First-principles data

Task: estimate the GW (G0W0 from LDA) result for 2H-SnS2 (P-3m1) (-0.8% biaxial strain in the (0001) plane).
Answer: calculated electronic band gap 2.18 eV
Experimentally, unstrained SnS2 (hexagonal, P-3m1) has a band gap of 2.3 eV.

Task: estimate the r2SCAN result for SiAsH (P3m1).
Answer: calculated electronic band gap 2.38 eV

Q: What does HSE06 give for Na2LiScBi2 (P-4m2)?
A: The calculated electronic band gap is 1.54 eV.

Task: estimate the PBE result for Fe2NiPd (P4/mmm).
Answer: calculated electronic band gap 0.00 eV

Task: estimate the r2SCAN+rVV10 result for AgI₂Cl (Cmc2₁).
Answer: calculated electronic band gap 0.94 eV

Task: estimate the HSE06 result for AgHgSBr (Pmma).
Answer: calculated electronic band gap 2.58 eV

Q: What does HSE06 give for Cs₄Ge₉ (I4mm)?
A: The calculated electronic band gap is 2.06 eV.

Q: What does HSE06@PBE give for Mo2S3Se (Pmn21) (+3% biaxial strain in the (010) plane, other dimensions held)?
A: The calculated electronic band gap is 0.81 eV.
Experimentally, Mo2S3Se (alloy, P63/mmc) has an optical gap of 1.79 eV (1 layer, photoluminescence).

Q: What does GW (G0W0 from r2SCAN) give for BaCaTe₂S₆ (R3) (start: r²SCAN)?
A: The calculated electronic band gap is 2.38 eV.

Q: What does PBE give for PZO (P4mm)?
A: The calculated electronic band gap is 2.17 eV.

Task: estimate the DD-r2SCANH with spin-orbit coupling result for KCuC₂ (P4₂/mmc).
Answer: calculated electronic band gap 3.95 eV

Q: What does HSE06@PBE give for PbFCl-type BaFI?
A: The calculated electronic band gap is 4.81 eV.